First-principles data

compound  symmetry  functional  average volume per atom [Å^3/atom]  measured
B2 PuSe  -  HSE  23.6  PuSe (Fm-3m): volume = 24.05 Å³/atom (diffraction)
tetragonal KNaO  No. 129  SevenNet-l3i5+D3(BJ) (machine-learned potential)  16.2  -